crystal & space group & case & theory & result & experimental value \\
\hline
sphalerite ZnTe & - & - & PET-OMAD-S (machine-learned potential) & mean linear thermal expansion coefficient at 300 K 8.286 10⁻⁶/K; mean Grüneisen parameter at 300 K 0.857; heat capacity at constant pressure at 300 K 48.36 J/(mol K); entropy at 298.15 K 81.64 J/(mol K) & linear thermal expansion coefficient = 8.2 10⁻⁶/K (300 K), Grüneisen parameter = 0.07 (zincblende, low-temperature limit, from thermal expansion), heat capacity = 11.876 cal/(mol K) (298 K), standard entropy = 78.2 J/(mol K) (298 K) \\
tetragonal PdO & - & at 15 GPa & PET-OMAD-S (machine-learned potential) & lowest optical phonon at the zone centre (negative if imaginary) 165.3 cm⁻¹; mean linear thermal expansion coefficient at 300 K 4.463 10⁻⁶/K; thermal expansion coefficient across the c axis at 300 K 7.411 10⁻⁶/K; thermal expansion coefficient along the c axis at 300 K -1.433 10⁻⁶/K; mean Grüneisen parameter at 300 K 1.024; heat capacity at constant pressure at 300 K 37.08 J/(mol K) & PdO (P42/mmc) at ambient pressure: heat capacity = 31.4 J/(mol K) (298 K); PdO (tetragonal, P42/mmc) at ambient pressure: linear thermal expansion coefficient = 6.7 10⁻⁶/K (along a, 293 to 1023 K), linear thermal expansion coefficient = 7.7 10⁻⁶/K (along c, 293 to 1023 K) \\
LiCd$_{2}$AlS$_{4}$ & #82 & - & a learned potential, harmonic, on a structure that the potential relaxed and DFT didn't & ratio of the lowest phonon gap's upper edge to its lower (1 if there is no gap) by a learned potential 1.14; zero-point energy by a learned potential 45.1 meV per atom; vibrational entropy at 298 K by a learned potential 226.4 J/(mol K) & - \\
GeSb$_{2}$O$_{5}$ & #14 & - & a learned potential, harmonic, at constant volume, on a structure that the potential relaxed and DFT didn't & harmonic heat capacity at 298 K by a learned potential 149.6 J/(mol K) & - \\
Ti$_{3}$HgH$_{3}$ & #223 & double counting: fixed, kelvin: 600 & PBEsol+DMFT at 600 K with a fixed double counting & magnetic ions' share of the states at the poorer edge of the gap by DMFT, taken as 0 if there is no gap or a wide band sets it 0.0 %; electronic heat capacity coefficient by DMFT 26.6 mJ/(mol K²) & - \\
KCaCl3 & R-3 & - & PBEsol, harmonic & ratio of the lowest phonon gap's upper edge to its lower (1 if there is no gap) by PBEsol 1.12; zero-point energy by PBEsol 25.7 meV per atom; vibrational entropy at 298 K by PBEsol 196.0 J/(mol K); harmonic heat capacity at 298 K by PBEsol 119.5 J/(mol K) & KCaCl3 (orthorhombic, Pnma): standard entropy = 196.6 J/(mol K) (298 K) \\
ZnBe$_{4}$S$_{5}$ & #44 & - & a learned potential, harmonic, at constant volume, on a structure that the potential relaxed and DFT didn't & harmonic heat capacity at 298 K by a learned potential 188 J/(mol K) & - \\
rock-salt TaC & Fm-3m & - & PBEsol with the coupling to phonons, with spin-orbit coupling & Sommerfeld coefficient γ, with spin-orbit coupling 2.59 mJ/(mol K²) & Sommerfeld coefficient = 3.1 mJ/(mol K²) (from the normal state's heat capacity, on a pressed powder) \\
ZrTa$_{4}$H$_{5}$ & #119 & element: H & a learned potential, harmonic, at constant volume, on a structure that the potential relaxed and DFT didn't & harmonic heat capacity at 298 K by a learned potential 130 J/(mol K) & - \\
LiAlS2 & Pna21 & - & a learned potential, harmonic, on a structure that the potential relaxed and DFT didn't & ratio of the lowest phonon gap's upper edge to its lower (1 if there is no gap) by a learned potential 1.19; zero-point energy by a learned potential 55.5 meV per atom; vibrational entropy at 298 K by a learned potential 87.2 J/(mol K) & - \\
periclase (MgO) & - & - & DFT (PBEsol) & mean electronic relative permittivity 3.164; mean linear thermal expansion coefficient at 300 K 10.73 10⁻⁶/K; mean Grüneisen parameter at 300 K 1.570; heat capacity at constant pressure at 300 K 37.70 J/(mol K); entropy at 298.15 K 27.48 J/(mol K); long-wavelength refractive index (mean over directions) 1.779 & electronic permittivity = 3.01 (single crystal, two-oscillator Lorentz fit, IR reflectance dispersion analysis), linear thermal expansion coefficient = 13.5 10⁻⁶/K (mean value), Grüneisen parameter = 1.54 (periclase, 298 K), heat capacity = 37.8 J/(mol K), standard entropy = 26.78 J/(mol K) (298 K), refractive index = 1.66 (at 4300 nm, 298 K) \\
bcc W & - & - & PET-OMAD-S (machine-learned potential) & mean linear thermal expansion coefficient at 300 K 5.211 10⁻⁶/K; mean Grüneisen parameter at 300 K 1.831; heat capacity at constant pressure at 300 K 24.00 J/(mol K); entropy at 298.15 K 33.84 J/(mol K) & linear thermal expansion coefficient = 4.3 10⁻⁶/K (fibre), Grüneisen parameter = 1.54 (293 K), heat capacity = 23.9 J/(mol K) (298 K), standard entropy = 32.6 J/(mol K) (298.15 K, evaluated compilation) \\
Ti$_{3}$C$_{2}$O & #194 & element: O & a learned potential, harmonic, on a structure that the potential relaxed and DFT didn't & ratio of the lowest phonon gap's upper edge to its lower (1 if there is no gap) by a learned potential 1.34; zero-point energy by a learned potential 77.5 meV per atom; vibrational entropy at 298 K by a learned potential 85.8 J/(mol K); mean frequency of O's vibrations by a learned potential 355 cm⁻¹; root-mean-square displacement of O along one axis at 298 K by a learned potential 0.072 Å & - \\
Sc3Zr5Co4Si8 & Pm & - & PBEsol, quasi-harmonic to first order, at constant pressure, with the electrons' part, if any & heat capacity at constant pressure at 300 K by PBEsol 456 J/(mol K) & - \\
CaMg$_{2}$Bi$_{2}$ & #164 & - & PET-OMAD-S (machine-learned potential) & lowest optical phonon at the zone centre (negative if imaginary) 57.94 cm⁻¹; mean linear thermal expansion coefficient at 300 K 18.39 10⁻⁶/K; thermal expansion coefficient across the c axis at 300 K 14.06 10⁻⁶/K; thermal expansion coefficient along the c axis at 300 K 27.06 10⁻⁶/K; mean Grüneisen parameter at 300 K 1.458; heat capacity at constant pressure at 300 K 122.45 J/(mol K) & - \\
SnNb$_{3}$S$_{6}$ & #166 & - & PET-OMat, harmonic (on a structure that the potential relaxed and DFT didn't) & ratio of the lowest phonon gap's upper edge to its lower (1 if there is no gap) by a learned potential 1.16; zero-point energy by a learned potential 40.7 meV per atom; vibrational entropy at 298 K by a learned potential 291 J/(mol K); harmonic heat capacity at 298 K by a learned potential 224 J/(mol K) & - \\
Ca4Pd7Ge6 & Im-3m & element: Pd & PBEsol, harmonic, at constant volume & harmonic heat capacity at 298 K by PBEsol 403 J/(mol K) & - \\
rock-salt LiBr & - & - & DFT (PBEsol) & mean linear thermal expansion coefficient at 300 K 43.62 10⁻⁶/K; mean Grüneisen parameter at 300 K 1.918; heat capacity at constant pressure at 300 K 50.66 J/(mol K); entropy at 298.15 K 71.96 J/(mol K) & linear thermal expansion coefficient = 48.9 10⁻⁶/K (295 K, compiled room-temperature measurements), Grüneisen parameter = 1.7 (298 K, thermal expansion), heat capacity = 49.8 J/(mol K) (298 K), standard entropy = 74.1 J/(mol K) (cubic, 298 K) \\
ZnInGaSe$_{4}$ & #82 & - & DFT (PBEsol) & mean linear thermal expansion coefficient at 300 K 8.271 10⁻⁶/K; mean Grüneisen parameter at 300 K 0.615; heat capacity at constant pressure at 300 K 166.95 J/(mol K); entropy at 298.15 K 266.56 J/(mol K) & - \\
In2GaN3 & P-3m1 & - & DFT (PBEsol) & lowest optical phonon at the zone centre (negative if imaginary) 105.4 cm⁻¹; mean linear thermal expansion coefficient at 300 K 14.19 10⁻⁶/K; thermal expansion coefficient across the c axis at 300 K 15.02 10⁻⁶/K; thermal expansion coefficient along the c axis at 300 K 12.53 10⁻⁶/K; mean Grüneisen parameter at 300 K 2.681; heat capacity at constant pressure at 300 K 130.62 J/(mol K) & - \\
TlSbTe$_{2}$ & #166 & - & PET-OMAD-S (machine-learned potential) & lowest optical phonon at the zone centre (negative if imaginary) 52.56 cm⁻¹; mean linear thermal expansion coefficient at 300 K 25.59 10⁻⁶/K; mean Grüneisen parameter at 300 K 1.974; heat capacity at constant pressure at 300 K 103.00 J/(mol K); entropy at 298.15 K 211.64 J/(mol K) & - \\
SrGa$_{2}$Te$_{4}$ & #97 & element: Sr & r2SCAN, harmonic & zero-point energy by r2SCAN 21.0 meV per atom; vibrational entropy at 298 K by r2SCAN 311.5 J/(mol K); harmonic heat capacity at 298 K by r2SCAN 169.4 J/(mol K); mean frequency of Sr's vibrations by r2SCAN 80 cm⁻¹ & - \\
MgNiGa & #74 & - & PBEsol, quasi-harmonic to first order, at constant pressure, with the electrons' part, if any & heat capacity at constant pressure at 300 K by PBEsol 72.3 J/(mol K) & - \\
Ti$_{6}$CuAgN$_{2}$ & #59 & - & PET-MAD, harmonic (on a structure that the potential relaxed and DFT didn't) & ratio of the lowest phonon gap's upper edge to its lower (1 if there is no gap) by a learned potential 1.08; zero-point energy by a learned potential 51.1 meV per atom; vibrational entropy at 298 K by a learned potential 240 J/(mol K); harmonic heat capacity at 298 K by a learned potential 211 J/(mol K) & - \\